| compound | symmetry | functional | result | observed |
|---|---|---|---|---|
| trigonal Zn2Cu2Mg3P4 | P-3m1, #164 | HSE | electronic permittivity 11.7; refractive index 3.43; birefringence 0.008; reflectance below the gap 0.300; electronic polarisability 33.4 Å³ per formula unit | - |
| monoclinic Tm3NdS6 | P2_1/m, #11 | r²SCAN | electronic permittivity 6.34; ionic permittivity 9.01; refractive index 2.52; birefringence 0.039; reflectance below the gap 0.186; electronic polarisability 35.0 Å³ per formula unit | - |
| CdI2-type VCl2 | P-3m1 | HSE | electronic permittivity 3.37; refractive index 1.84; birefringence 0.193; reflectance below the gap 0.087; electronic polarisability 6.80 Å³ per formula unit | - |
| monoclinic zinc germanium nitride (ZnGeN2) | P2_1/c, #14 | r²SCAN | electronic permittivity 5.36; ionic permittivity 4.32; refractive index 2.32; birefringence 0.044; reflectance below the gap 0.157; electronic polarisability 6.76 Å³ per formula unit | ZnGeN2 (alloy, P63mc): refractive index = 2.35 (film, at 632.8 nm, rutile prism coupling) |
| triclinic MnRbO2 | P-1, #2 | r2SCAN+U and HSE06 | electronic permittivity 3.28; ionic permittivity 4.64; refractive index 1.81; birefringence 0.375; reflectance below the gap 0.083; electronic polarisability 7.09 Å³ per formula unit | - |
| trigonal Ca3SeS2 | P-3m1, #164 | HSE | electronic permittivity 4.63; refractive index 2.15; birefringence 0.005; reflectance below the gap 0.134; electronic polarisability 18.9 Å³ per formula unit | - |
| triclinic AlPSe3S | P1, #1 | HSE | electronic permittivity 5.56; refractive index 2.36; birefringence 0.068; reflectance below the gap 0.164; electronic polarisability 21.5 Å³ per formula unit | - |
| hexagonal RbScSe2O6 | P6_3mc, #186 | HSE | electronic permittivity 2.97; refractive index 1.72; birefringence 0.205; reflectance below the gap 0.070; electronic polarisability 15.9 Å³ per formula unit | - |